DFT results

rhombohedral Al3CoO6 (space group R3) by DFT-HSE06 → calculated band gap 4.83 eV
triclinic RhSi3As2 (space group P1) by DFT-HSE06 → calculated band gap 0.91 eV
monoclinic Ti3Ni3Li4Sb2O16 (space group Cm) by r2SCAN+U → calculated band gap 1.36 eV
VNi4P16 (space group C2/c) by DFT-HSE06 → calculated band gap 0.00 eV
rhombohedral TaSr3NaS6 (space group R-3c) by DFT-HSE06 → calculated band gap 2.18 eV
orthorhombic AuBaSi (space group Pmma) by DFT-HSE06 → calculated band gap 0.00 eV
orthorhombic Cu6La2Ba4O13 (space group Fmmm) by DFT-r2SCAN → calculated band gap 0.35 eV
KMnF2Cl2 (space group P4/mmm) by DFT-r2SCAN → calculated band gap 0.00 eV
rhombohedral La2BaP (space group R3m) by r2SCAN+rVV10 → calculated band gap 0.00 eV
monoclinic CuCrTe4 (space group P2/m), +3% biaxial strain in the (100) plane, other dimensions held by r2SCAN+rVV10 → calculated band gap 0.00 eV
orthorhombic Ru2Ge (space group Pnma) by DFT-HSE06 → calculated band gap 0.00 eV
tetragonal Ac2LiNaO2Te2 (space group P4/nmm) by r2SCAN+rVV10 → calculated band gap 2.81 eV
hexagonal Al2Ti (space group P63/mmc) by DFT-HSE06 → calculated band gap 0.00 eV
Yb2NiOs3 (space group R-3m) by DFT-HSE06 → calculated band gap 0.00 eV
Co2Al3 (space group I4/mmm) by DFT-r2SCAN → calculated band gap 0.00 eV
antiperovskite Mg3NSb, +0.8% biaxial strain in the (001) plane by vdW-DF-cx → calculated band gap 0.78 eV; vs experiment: Mg3NSb (Pm-3m): smallest direct gap = 1.3 eV (film, 295 K, optical absorption onset)
Sn4AuCo, slab cut parallel to the (10-10) plane, about 8 Å thick ({211} on the underlying cubic axes) by HSE12s → calculated band gap 0.00 eV
tetragonal Sn2Zn4CdMg5 (space group I4/mmm) by v2-sregTM → calculated band gap 0.00 eV
trigonal AgGaS2 (silver gallium sulfide) (space group P3m1), on the lattice of AgAlS2 by DFT-HSE06 → calculated band gap 1.82 eV; vs experiment: unstrained AgGaS2 (I-42d): band gap = 2.73 eV (direct)
trigonal ScBaHO2 (space group P3221) by DFT-HSE06 → calculated band gap 5.15 eV
SnSi3GeO9 (space group C2) by HISS → calculated band gap 5.07 eV
monoclinic In5KBr6 (space group C2/m) by DFT-HSE06 → calculated band gap 2.16 eV
orthorhombic FeTi2Hf (space group Immm) by MS0 → calculated band gap 0.00 eV
rhombohedral Al5NP3As (space group R3m), on the lattice of Ga5NP3As by DFT-HSE06 → calculated band gap 0.73 eV
ε-InAu3, +1.5% biaxial strain in the (001) plane, other dimensions held by DFT-PBEsol → calculated band gap 0.00 eV
trigonal Al2GaScO6 (space group P-3m1), +1.5% uniaxial strain along [0001] by DFT-PBEsol → calculated band gap 3.35 eV
monoclinic C7H5F2NO (space group P21) by DFT (LDA) → calculated band gap 3.66 eV
Cs2PbNiCl6 (space group Fm-3m) by DFT-HSE06 → calculated band gap 3.39 eV
tetragonal FeSrSi4O10 (space group P4/ncc) by r2SCAN+U → calculated band gap 3.61 eV
Sr2Nb2O7 (space group Cmc21) by r2SCAN0 → calculated band gap 5.34 eV; vs experiment: band gap = 3.9 eV (layered perovskite)
trigonal InBi2K2RbS6 (space group P-3m1) by DFT-HSE06 → calculated band gap 2.25 eV
BaPdAuGa2 (space group P4/nmm) by DFT-r2SCAN → calculated band gap 0.00 eV